With r²SCAN, we obtain for PdPt6Cu in P4/mmm an energy above hull (E_hull) of 0.0 meV/atom, an atomization energy per atom of 5.35 eV/atom, a N(EF) of 1.02 per eV per atom, a band value of the electronic specific heat coefficient of 19.12 mJ/(mol K²), a ρ_calc of 18.82 g cm⁻³ and a DFT+SOC formation energy of -0.083 eV/atom.
With r²SCAN, we obtain for CaO6Ti2Zn in C2/c, #15 a vibrational entropy at 50 K of 12 J/(mol K), a vibrational entropy at 100 K of 48 J/(mol K), a vibrational entropy at 200 K of 127 J/(mol K), a vibrational entropy at 298 K of 194 J/(mol K), a vibrational entropy at 600 K of 343 J/(mol K) and a vibrational entropy at 1000 K of 463 J/(mol K).
Calculations on La6ScSe8 in Fm-3m, #225 with r²SCAN+rVV10 yield an energy above hull (E_hull) of 30 meV/atom, an atomization energy per atom of 5.63 eV/atom, a N(EF) of 0.50 per eV per atom, a band value of the electronic specific heat coefficient of 17.7 mJ/(mol K²) and a ρ_calc of 5.74 g cm⁻³.
With PBEsol+DMFT, we obtain for Co4FeS8V in R3m, #160 a Sommerfeld constant of 45.63 mJ/(mol K²).
Calculations on AgHg2BSe4 in I-4 (temperature: 300) with PET-OMAD, anharmonic (SCPH), at 300 K, on a structure that the potential relaxed and DFT didn't yield a mean atomic volume at 300 K by SCPH with a machine-learned force field (MLFF) of 23.63 Å^3/atom and a vibrational entropy at 300 K from SCPH with a machine-learning potential of 328.8 J/(mol K).
Calculations on AgMnSnSe4 in Imma with r²SCAN yield a vibrational entropy at 50 K of 43.4 J/(mol K), a vibrational entropy at 100 K of 113.4 J/(mol K), a vibrational entropy at 200 K of 214.9 J/(mol K), a vibrational entropy at 298 K of 280.7 J/(mol K), a vibrational entropy at 600 K of 400.4 J/(mol K) and a vibrational entropy at 1000 K of 489.3 J/(mol K).
Calculations on CuO3Sc in R-3c, #167 (on the lattice of GdCuO3) with PBEsol+DMFT yield a Sommerfeld constant of 5.210 mJ/(mol K²).
Calculations on Sr2WTiO6 in C2/m (-0.8% uniaxial strain along [100]) with PBEsol+DMFT yield a Sommerfeld constant of 8.28 mJ/(mol K²).
With r²SCAN, we obtain for Ba2PdSi3Zn4 in P-4m2, #115 an energy above hull (E_hull) of 76 meV/atom, an atomization energy per atom of 3.19 eV/atom, a N(EF) of 0.24 per eV per atom, a band value of the electronic specific heat coefficient of 5.7 mJ/(mol K²) and a ρ_calc of 5.88 g cm⁻³.
With r²SCAN, we obtain for Al3La12Mg in P4/mmm, #123 an energy above hull (E_hull) of 40 meV/atom, an atomization energy per atom of 3.90 eV/atom, a N(EF) of 1.30 per eV per atom, a band value of the electronic specific heat coefficient of 48.8 mJ/(mol K²) and a ρ_calc of 5.80 g cm⁻³.
With r²SCAN, we obtain for Ag14MgPd in Amm2, #38 an energy above hull (E_hull) of 31 meV/atom, an atomization energy per atom of 2.93 eV/atom, a N(EF) of 0.21 per eV per atom, a band value of the electronic specific heat coefficient of 7.8 mJ/(mol K²) and a ρ_calc of 9.94 g cm⁻³.
With r²SCAN, we obtain for LaPd in Cmcm a vibrational entropy at 50 K of 20.2 J/(mol K), a vibrational entropy at 100 K of 47.0 J/(mol K), a vibrational entropy at 200 K of 79.2 J/(mol K), a vibrational entropy at 298 K of 98.6 J/(mol K), a vibrational entropy at 600 K of 133.2 J/(mol K) and a vibrational entropy at 1000 K of 158.6 J/(mol K).
Calculations on Ba2Pt7Zn12 in P-6, #174 with r²SCAN yield an energy above hull (E_hull) of 34 meV/atom, an atomization energy per atom of 3.50 eV/atom, a N(EF) of 0.33 per eV per atom, a band value of the electronic specific heat coefficient of 16.4 mJ/(mol K²), a ρ_calc of 10.94 g cm⁻³ and a DFT+SOC formation energy of -0.541 eV/atom.
Calculations on AuNb in Cmme, #67 with PET-OMAD-S (machine-learned potential) yield a frequency of the lowest Γ-point optical mode (negative values denote imaginary frequencies) of 40.79 cm⁻¹, a directionally averaged linear coefficient of thermal expansion (CTE) at 300 K of 11.39 ×10⁻⁶ K⁻¹, a mean Gruneisen parameter ⟨γ⟩ (300 K) of 2.456, a Cp(300 K) of 49.32 J/(mol K) and an entropy at 298.15 K of 80.36 J/(mol K).
Calculations on the NbSc2Zn (1 1 0) surface in P4/mmm, #123 (6.5 Å film) with PBEsol+DMFT yield a Sommerfeld constant of 10.412 mJ/(mol K²).
With r²SCAN, we obtain for Cu3Ho2RbS5 in Cmcm, #63 a CV,m at 50 K of 96 J/(mol K), a CV,m at 100 K of 175 J/(mol K), a CV,m at 200 K of 238 J/(mol K), a CV,m at 298 K of 256 J/(mol K), a CV,m at 600 K of 270 J/(mol K) and a CV,m at 1000 K of 273 J/(mol K).
With r²SCAN, we obtain for AlO4Sb in I41md, #109 a CV,m at 50 K of 6.0 J/(mol K), a CV,m at 100 K of 27.6 J/(mol K), a CV,m at 200 K of 72.0 J/(mol K), a CV,m at 298 K of 100.8 J/(mol K), a CV,m at 600 K of 133.8 J/(mol K) and a CV,m at 1000 K of 143.4 J/(mol K).
Calculations on Cu2MgSr2 in P4/mbm, #127 with r²SCAN yield an energy above hull (E_hull) of 80 meV/atom, an atomization energy per atom of 2.63 eV/atom, a N(EF) of 0.62 per eV per atom, a band value of the electronic specific heat coefficient of 7.35 mJ/(mol K²) and a ρ_calc of 4.02 g cm⁻³.
With r²SCAN, we obtain for IrRuTe4 in P21/c, #14 an energy above hull (E_hull) of 50 meV/atom, an atomization energy per atom of 4.07 eV/atom, a N(EF) of 0.65 per eV per atom, a band value of the electronic specific heat coefficient of 9.18 mJ/(mol K²), a ρ_calc of 9.89 g cm⁻³ and a DFT+SOC formation energy of -0.304 eV/atom.
With PET-OMAD-S (machine-learned potential), we obtain for ZrTiN2 in P-6m2 a frequency of the lowest Γ-point optical mode (negative values denote imaginary frequencies) of 200.3 cm⁻¹, a directionally averaged linear coefficient of thermal expansion (CTE) at 300 K of 8.059 ×10⁻⁶ K⁻¹, a basal-plane linear expansion coefficient α⊥ at 300 K of 7.247 ×10⁻⁶ K⁻¹, a linear thermal expansivity along c at 300 K of 9.683 ×10⁻⁶ K⁻¹, a mean Gruneisen parameter ⟨γ⟩ (300 K) of 1.888 and a Cp(300 K) of 76.52 J/(mol K).
Calculations on Ag2GaY in P63/mmc, #194 with r²SCAN yield an energy above hull (E_hull) of 103 meV/atom, an atomization energy per atom of 3.50 eV/atom, a N(EF) of 0.54 per eV per atom, a band value of the electronic specific heat coefficient of 5.12 mJ/(mol K²) and a ρ_calc of 7.65 g cm⁻³.
Calculations on K6P4Tc in P63mc, #186 with r²SCAN+rVV10 yield an energy above hull (E_hull) of 0.0 meV/atom, an atomization energy per atom of 2.88 eV/atom, a N(EF) of 0.46 per eV per atom, a band value of the electronic specific heat coefficient of 11.8 mJ/(mol K²) and a ρ_calc of 2.24 g cm⁻³.
With PBEsol+DMFT, we obtain for cubic perovskite LaNiO3 a Sommerfeld constant of 7.220 mJ/(mol K²). Experiment gives LaNiO3 (R-3c) a Sommerfeld coefficient of 11.7 mJ/(mol K²) (on a single crystal).
Calculations on Sr2BiVO6 in Cmc21 with r²SCAN+U, harmonic yield a high-to-low edge ratio of the lowest vibrational band gap in r2SCAN with a Hubbard U correction (1 if no gap exists) of 1.04, an E_ZPE (r²SCAN+U) of 59.2 meV/atom and a vibrational entropy at 298 K (r2SCAN+U) of 247 J/(mol K).
With r²SCAN+U, we obtain for MnAl2TiO6 in R3 a CV,m at 50 K of 10 J/(mol K), a CV,m at 100 K of 48 J/(mol K), a CV,m at 200 K of 128 J/(mol K), a CV,m at 298 K of 176 J/(mol K), a CV,m at 600 K of 227 J/(mol K) and a CV,m at 1000 K of 241 J/(mol K).
Calculations on AlY2Zn in Fm-3m, #225 with r²SCAN yield an energy above hull (E_hull) of 5 meV/atom, an atomization energy per atom of 3.75 eV/atom, a N(EF) of 0.56 per eV per atom, a band value of the electronic specific heat coefficient of 5.24 mJ/(mol K²) and a ρ_calc of 4.85 g cm⁻³.
With r²SCAN, harmonic, at constant volume, we obtain for BCNa in P63/mmc, #194 a harmonic vibrational heat capacity at 298 K calculated with r2SCAN of 43.8 J/(mol K).
With PBEsol+DMFT, we obtain for AgIn3Ni8 in R3m, #160 a Sommerfeld constant of 56.12 mJ/(mol K²).
Calculations on RuW in Cmmm, #65 with PBEsol+DMFT yield a Sommerfeld constant of 2.340 mJ/(mol K²).
With r²SCAN, quasi-harmonic to first order, at constant pressure, with the electrons' part, if any, we obtain for Fe4HfZr in F-43m, #216 a Cp(300 K) from r2SCAN of 142.2 J/(mol K).
Calculations on Cu2MgSnTe4 in I-42m, #121 with r²SCAN yield a frequency of the lowest Γ-point optical mode (negative values denote imaginary frequencies) of 47.10 cm⁻¹, a directionally averaged linear coefficient of thermal expansion (CTE) at 300 K of 8.567 ×10⁻⁶ K⁻¹, a mean Gruneisen parameter ⟨γ⟩ (300 K) of 0.934, a Cp(300 K) of 193.36 J/(mol K) and an entropy at 298.15 K of 333.76 J/(mol K).
With r²SCAN, we obtain for La4PdRu2 in Fdd2, #43 an energy above hull (E_hull) of 32 meV/atom, an atomization energy per atom of 5.05 eV/atom, a N(EF) of 0.61 per eV per atom, a band value of the electronic specific heat coefficient of 10.01 mJ/(mol K²) and a ρ_calc of 7.73 g cm⁻³.